* Cu2ThSe3 (Cmc21): r²SCAN+rVV10 atomic volume 20.7 Å³ per atom
* BaSr2Ca (F-43m): r2SCAN atomic volume 54.5 Å³ per atom
* LuAgSe2 (P212121): r²SCAN+rVV10 atomic volume 23.6 Å³ per atom
* LiZr2Te2S (R-3m): HSE06 atomic volume 22.0 Å³ per atom
* Ti2CN (P4/mmm): GFN1-xTB (tight binding) atomic volume 9.5 Å³ per atom
* HgInO2 (P63/mmc): PET-MAD-S 1.6 (machine-learned potential) atomic volume 15.7 Å³ per atom
* Y3SbTe2Cl2 (Cmmm): r2SCAN atomic volume 32.6 Å³ per atom
* Bi3SBr3 (C2/m): r²SCAN+rVV10 atomic volume 32.0 Å³ per atom
* gamma-TiAl (P4/mmm), -1.5% biaxial strain in the (001) plane: PBEsol atomic volume 15.5 Å³ per atom
* B2 CoAl (Pm-3m), at 5 GPa: PET-OMat-S (machine-learned potential) atomic volume 11.3 Å³ per atom
* CsTaB2O6 (Cm): r2SCAN atomic volume 14.6 Å³ per atom [measured: CsTaB2O6 (Pmn21): volume 14.41 Å³/atom (diffraction)]
* In2SbP (P-4m2): LDA atomic volume 28.7 Å³ per atom
* RuO2 (ruthenium dioxide) (P42/mnm), at 3 GPa: PET-OMAD-S (machine-learned potential) atomic volume 10.2 Å³ per atom [measured: RuO2 (P42/mnm) at ambient pressure: volume 10.46 Å³/atom (diffraction)]
* zinc gallate spinel: PET-OMAD-S (machine-learned potential) atomic volume 10.4 Å³ per atom
* Al3In5O12 (P1): PBE atomic volume 10.9 Å³ per atom
* PtAl3 (Pm-3m): PBE atomic volume 15.2 Å³ per atom